Calculated properties

| Crystal | Symmetry | Case | Functional | Volume [Å³/atom] | lab value |
|---|---|---|---|---|---|
| rhombohedral LaAlO3 | R-3c | +1% biaxial strain in the (0001) plane | PBE+D3(BJ) | 11.1 | unstrained LaAlO3 (R-3c): volume = 10.85 Å³/atom (diffraction) |
| Y3Au2 | #127 | - | PBEsol | 24.4 | volume = 25.38 Å³/atom (293 K, diffraction) |
| Ba2CaP2 | #72 | - | r2SCAN | 33.6 | - |
| LiCeNi4As4 | #65 | - | r2SCAN | 16.1 | - |
| chalcopyrite magnesium germanium diphosphide | - | - | PBEsol | 21.9 | - |
| half-Heusler lithium zinc phosphide | - | - | WC | 15.4 | volume = 16.08 Å³/atom (diffraction) |
| LiLaSn2O6 | #121 | - | MACE-MPA-0 (machine-learned potential) | 13.0 | - |
| RbO3Br | #160 | - | WC | 16.9 | - |
| WCo3B2 | P6/mmm | - | PBE | 9.6 | - |
| TaNbC2 | #187 | - | r2SCAN | 13.1 | - |
| boron trihydride | #221 | - | PBEsol | 5.5 | BH3 (P21/c): volume = 9.92 Å³/atom (diffraction) |
| CsLiCl2 | #154 | - | r2SCAN+rVV10 | 31.3 | - |